r²SCAN predicts that Ba2LaTaO6 (space group C2/m) has a bulk modulus divided by modulus of rigidity of 2.90, a longitudinal sound velocity of 5.21 km s⁻¹, a transverse speed of sound of 2.53 km s⁻¹, an average sound speed v_avg of 2.84 km s⁻¹, a Debye temperature (Θ_D) of 335 K and a minimum phonon thermal conductivity of 0.89 W/mK.

r²SCAN gives SrPdRuO6 (space group P312) an intraband plasma frequency of 0.79 eV, a Fermi velocity v_F (rms) of 1.04 ×10⁵ m/s, a ρ_0λ product of 87.5 ×10⁻¹⁶ Ω m², a minimum plasma frequency of 0.56 eV, a max. plasma freq. of 0.88 eV and a product of bulk resistivity and mean free path (ρ_0λ) along the optimal axis of 71.8 ×10⁻¹⁶ Ω m².

r²SCAN+rVV10 predicts that Ag8GeTe6 (space group P1) has an avg. Bader charge (Ag) of 0.16 e, an avg. Bader charge (Ge) of 0.46 e and an avg. Bader charge (Te) of -0.30 e.

r²SCANh, Reuss's bound, as under hydrostatic pressure gives Ca(OH)2 (space group P-3m1) a bulk modulus B of 32 GPa. When it is measured, the bulk modulus is 37.8 GPa (powder, static compression).

r²SCAN gives an isolated Mo solute atom in θ-Al2Cu (remark: it replaces Al) an enthalpy of solution at saturation of 2.25 eV and a volume change of -1.9 Å³ per solute atom.

HSE06 predicts that (N2H5)4(P4O12) (space group P-1) has a theoretical direct band gap of 6.99 eV and a theoretical SOC-corrected band gap of 6.94 eV.

r²SCAN+SOC predicts that HfNb2TiC4 (space group P2/m) has a theoretical electronic band gap of 0.00 eV.

r²SCAN+U gives NiU2O6 (space group P321) (at 600 K) a cubic force at classical thermal amplitudes (% of harmonic) of 20, a percentage contribution of four-phonon processes to the scattering of heat-carrying phonons of 5 and a percentage contribution of tunneling to thermal conductivity of 23.

r²SCAN+rVV10 shifted to the HSE06 gap gives Cu3K2RbSb2 (space group R-3m) a long-wavelength index of refraction of 2.78, an ε_inf of 7.73, an index of refraction n for 589 nm light of 3.63, a birefringence in the long-wavelength limit of 0.047, a birefringence value (Δn) at λ = 589 nm of 0.499 and a lowest photon energy with direct absorption coefficient α_dir ≥ 1 μm⁻¹ of 1.83 eV.

r²SCAN gives SnZn4Mg5 (space group P4/mmm) a density of states at the Fermi energy including spin-orbit interaction of 0.38 per eV per atom.

LDA gives Ag2In (space group Fd-3m) an E_form of 0.03 eV/atom.

r²SCAN+rVV10 predicts that Ca2As (space group Fm-3m) has a free-carrier plasma energy without interband screening of 3.44 eV, an energy of the lowest plasmon mode of 1.16 eV, an interband absorption edge of 1.34 eV, a width of the transparent region above the plasmon frequency of 0.18 eV, a solar-weighted absorptance of an optically thick sample of 69 % and a T_lum (film thickness 10 nm) of 70 %.

r²SCAN+rVV10 gives NbPo2 (space group R3m) a Nb local moment of 0.74 Bohr magnetons.

r²SCAN predicts that Ag5BS4 (space group Pmmn) has a bulk modulus divided by modulus of rigidity of 3.53, a longitudinal sound velocity of 3.75 km s⁻¹, a transverse speed of sound of 1.70 km s⁻¹, an average sound speed v_avg of 1.92 km s⁻¹, a Debye temperature (Θ_D) of 216 K and a minimum phonon thermal conductivity of 0.57 W/mK.

r²SCAN gives AlMgY2 (space group P4/mmm) a modulus of rigidity of 38.5 GPa, a Young's modulus of 94.0 GPa, a lateral contraction ratio ν of 0.22, a density of 3.78 g/cm³, a bulk modulus of elasticity of 56.0 GPa and a universal anisotropy index A^U of 2.1.

PBEsol predicts that FeCo2Ir2ZnGa2 (space group P-4m2) has a DOS within ~0.4 eV of E_F of 0.505 states/eV per atom, a spin polarization near the Fermi level of -10.71 %, a largest single-site spin moment (m_max) of 2.921 Bohr magnetons and a relative energy E_rel (reference: P4mm ordering) of 12.72 meV atom⁻¹.

r²SCAN+rVV10 gives Sr5InSe6 (space group C2/m) an E_form of -2.02 eV/atom.

r²SCAN+rVV10 predicts that C13H9N5O5Zn (space group C2/c) has a modulus of rigidity of 12.8 GPa, a Young's modulus of 34.0 GPa, a lateral contraction ratio ν of 0.33, a density of 2.02 g/cm³, a bulk modulus of elasticity of 23.4 GPa and a universal anisotropy index A^U of 7.2.

r²SCAN predicts that a neutral Mg vacancy in Ca4MgSn3 (space group C2/c) (32-atom cell) has a DOS within ~0.4 eV of E_F of 0.679 states/eV per atom.

r²SCAN gives BaCd2As2O8 (space group R-3) an ab-plane effective electron mass of 0.34 mₑ and an electron effective mass along c of 0.43 mₑ.

r²SCAN+rVV10 predicts that C16H36Ag2N8O8 (space group P-1) has an avg. Bader charge (Ag) of 0.61 e, an avg. Bader charge (C) of 0.67 e, an avg. Bader charge (O) of -1.27 e, an avg. Bader charge (N) of -1.06 e and an avg. Bader charge (H) of 0.18 e.

r²SCAN+rVV10 with HSE06 band edges predicts that interstitial sulfur (S_{i}) in Pd3P2S8 (space group P-3m1) has a no. of unpaired e⁻ (charge +2) of 0.00, a no. of unpaired e⁻ (charge +1) of 1, a no. of unpaired e⁻ (charge 0) of 0.00 and a no. of unpaired e⁻ (charge -1) of 1.

r²SCAN+rVV10 gives Mg2GeO4 (space group Fd-3m) a density of 4.41 g/cm³, an E_hull (compound itself excluded from the hull) of -21 meV atom⁻¹ and a cohesive energy (E_coh) of 5.35 eV/atom. In experiments on Mg2GeO4 (Fd-3m), the density is 4.389 g/cm³ (spinel, single crystal, 298 K).

r²SCAN+rVV10 predicts that amorphous Si17Te56Se27 (at.%) (remark: a learned potential made the glass; its conductivities tend to be high) has a 300 K min. thermal conductivity (Cahill-Pohl) of 0.23 W/mK, a Cahill-Pohl minimum thermal conductivity at high temperature of 0.23 W/mK, a longitudinal wave velocity of 2.16 km s⁻¹ and a transverse speed of sound of 1.16 km s⁻¹.